Calculations on CaRh5P2 (space group Immm) with DFT (r2SCAN) yield an average atomic basin volume of calcium from Bader analysis of 12.8 Å^3, an average atomic basin volume of rhodium from Bader analysis of 16.6 Å^3 and an average atomic basin volume of phosphorus from Bader analysis of 13.3 Å^3.
With DFT (r2SCAN), we obtain for La2Ir3PdSn4 (space group P-4m2) a main component V_zz of the EFG tensor at La of 6.16 ×10²¹ V/m², an asymmetry parameter of the electric field gradient at La of 0.45, a La quadrupolar coupling magnitude of 30.7 MHz, a maximum lanthanum nuclear quadrupole resonance (NQR) frequency of 6.43 MHz, a main component V_zz of the EFG tensor at Pd of 6.54 ×10²¹ V/m² and an asymmetry parameter of the electric field gradient at Pd of 0.00.
With HSE06+D3, we obtain for triclinic Sb₃AsO₆ (space group P1̄) a calculated bandgap of 3.20 eV.
Calculations on monoclinic BaBi₂O₆ (space group C2/c) with hybrid DFT (HSE06) yield a calculated bandgap of 2.46 eV. Experimentally, BaBi2O6 (PbSb2O6 type, P-31m) has a band gap of 1.93 eV.
With DFT (r2SCAN), we obtain for BaPtSi2 (space group Cmcm) a DOS at the Fermi level of 0.50 per eV per atom.
With PET-MAD-S 1.6 (machine-learned potential), we obtain for tetragonal K₂NaZnF₆ (space group I4/m) (remark: doubtful) a G_H of 24.02 GPa, a Hill Young's modulus E_H of 61.89 GPa, a single-crystal elastic constant C11 of 79.40 GPa, a single-crystal elastic constant C12 of 40.07 GPa, a single-crystal elastic constant C13 of 26.91 GPa and a single-crystal elastic constant C33 of 92.20 GPa.
Calculations on triclinic C₇H₁₄NNaO₉P₂ (space group P1̄) with r2SCAN+rVV10 yield an effective hole mass at 27 degrees from the direction perpendicular to the a–c plane of 5.0 m_e, a hole mass along an axis tilted 12° from [11̄1] of 20 m_e and an effective hole mass along a direction 24° from the a axis of 29 m_e.
With SevenNet-0 (machine-learned potential), we obtain for the (10-11) surface of AlB2-type ZrB2 (space group P6/mmm) (10.8 Å film) a surface energy γ of 2.24 J/m^2.
Calculations on cubic Pd₂AgBi (space group Fm3̄m) with DFT (r2SCAN) (remark: metallic, and in good metals electrons carry most of the heat) yield a κ_e (Wiedemann–Franz, 300 K) of 32 W/mK, a Pugh ratio (K/G) of 4.97, a speed of longitudinal sound waves of 3.55 km s⁻¹, a transverse acoustic velocity of 1.41 km s⁻¹, an average sound velocity of 1.60 km s⁻¹, a T_Debye of 181 K and a minimal lattice thermal conductivity (k_min) of 0.51 W/mK.
With DFT (r2SCAN), we obtain for YV2Ru2 (space group I4/mmm) an interband imaginary permittivity ε″ at 0.5 eV of 102, an interband imaginary permittivity ε″ at 0.75 eV of 47, an interband imaginary permittivity ε″ at 1 eV of 28, an interband imaginary permittivity ε″ at 1.25 eV of 25, an interband imaginary permittivity ε″ at 1.5 eV of 24 and an interband imaginary permittivity ε″ at 2 eV of 19.
With r2SCAN+rVV10, we obtain for rock-salt SrSe (space group Fm3̄m) a volume of 30.4 Å³ per atom. As measured, SrSe (Fm-3m) has a volume of 30.23 Å³/atom (diffraction).
With r2SCAN+rVV10, we obtain for the (011̄8) facet of rhombohedral Ba₃LaO₄ (space group R3̄m) a surface energy γ of 0.58 J/m^2.
Calculations on tetragonal Fe₂CoGe (space group P4/mmm) ((100) in-plane biaxial strain of -1%) with DFT (r2SCAN) yield a lowest optical phonon frequency at Γ (imaginary shown as negative) of 166.5 cm-1.
Calculations on 1T-SnSe₂ (space group P3̄m1) (at 2 gigapascals) with r2SCAN+D3(BJ) yield a relative volume change of -5.778 %.
With r2SCAN+SOC, we obtain for hole carriers in rhombohedral Rb₂PbCr₂O₈ (space group R3̄m) (remark: The holes are so heavy that they may hop rather than move in bands, which the calculation assumes) a Seebeck coefficient (1e+18 cm⁻³ doping, 600 K) of 809 μV K⁻¹, a Seebeck coefficient (1e+19 cm⁻³ doping, 600 K) of 611 μV K⁻¹, a Seebeck coefficient (1e+20 cm⁻³ doping, 600 K) of 412 μV K⁻¹ and a Seebeck coefficient (1e+21 cm⁻³ doping, 600 K) of 210 μV K⁻¹.
With DFT (r2SCAN), we obtain for Ag3Se2 (space group C2/m) a heat of formation of -0.07 eV atom⁻¹.
Calculations on trigonal Ti₃RuPt₂Si₃ (space group P3m1) with MACE-MPA-0 (machine-learned potential) yield a lowest optical phonon frequency at Γ (imaginary shown as negative) of 43.30 cm-1.
Calculations on KCo(CO3)(PO4) (space group P-1) with r2SCAN+U yield an electron effective mass at 4° from the b axis of 0.53 m_e and an electron effective mass at 7° from the a axis of 8.1 m_e.
With r2SCAN+rVV10, we obtain for a hexagonal NbAu₂(101̄1)/cubic In₂O₃(110) stack a d_min (film–substrate) of 1.80 Å and a dipole potential step across the interface of 0.46 eV.
Calculations on monoclinic Ba₂Ag₂Zn₃ (space group C2/m) with DFT (r2SCAN) yield an intraband plasma frequency of 3.44 eV, a square root of the mean-square Fermi velocity of 4.44 ×10⁵ m/s, a figure of merit ρ_0λ of 20.8 ×10⁻¹⁶ Ω m², a lowest plasma frequency ω_p of 2.27 eV, a largest principal plasma frequency of 3.93 eV and a product of resistivity and electron mean free path along the most favourable axis of 16.5 ×10⁻¹⁶ Ω m².
With r2SCAN+rVV10, we obtain for an orthorhombic AlGaN₂(100) [wurtzite (11-20)]/TiO₂(101) [I4₁/amd] stack an interfacial work of separation of 1.50 J/m^2, a d_min (film–substrate) of 1.74 Å and a dipole potential step across the interface of 0.116 eV.
With DFT (LDA), we obtain for cubic Tl₂NaIrF₆ (space group Fm3̄m) a volume of 14.2 Å³ per atom.
Calculations on monoclinic AlNO₄ (space group P2₁) with DFT-PBEsol yield a volume of 11.1 Å³ per atom.
With hybrid DFT (HSE06), we obtain for Oᵢ in O₆₂.₅Al₂₅Si₁₂.₅ glass (arithmetic mean over sites) (remark: this method missed its lab check; a learned potential made the glass; HSE06 spreads holes too much in silica; only 2 of 6 sites gave a value) an unrelaxed charge transition level from E_VBM, 0 → +1 in the 0 geometry of -0.35 eV and an E_C − E_t, vertical transition 0 → +1 of 6.14 eV.